DFT results

formula  symmetry  system  theory  cell volume per atom [Å3/atom]  observed
Au  Im-3m  -  EAM (force field)  17  Au (Fm-3m): volume 16.96 Å³/atom (diffraction)
Li₂UF₆  P3̄1m  -  r²SCAN+U  12  -
chopinite Mg3(PO4)2  P21/c  -  HSE06  11  volume 12.18 Å³/atom (diffraction)
C₁₃H₁₇NO₃  P1̄  -  r²SCAN+rVV10  8  -
Na₂CuNiF₇  Imma  -  r²SCAN+U  12  -
Ag₄CuCl₅  R3m  -  PBEsol  23  -
RuRh₃Co₂  P3m1  -  r²SCAN  13  -
Ba₂PdSi  Amm2  -  r²SCAN  32  -
RbKPdH2  I4mm  -  PET-OMAD-S (machine-learned potential)  22  -
KAuF5  P-1  -  r²SCAN  16  -
U₄Ru₇B₆  Im3̄m  -  r²SCAN  13  -
C₂₆H₃₆Al₂Cl₆N₂  P1̄  -  r²SCAN+rVV10  10  -
TaVGa2  Amm2  +0.8% biaxial strain in the (001) plane  r²SCAN  15  -
CaMgNiGa₂  P4/mmm  at 6 gigapascals  PBEsol  18  -
Fe₅Sn  Cmmm  -  r²SCAN  13  -
tetragonal SrCuO₂  -  -  PET-OMAD-S (machine-learned potential)  13  -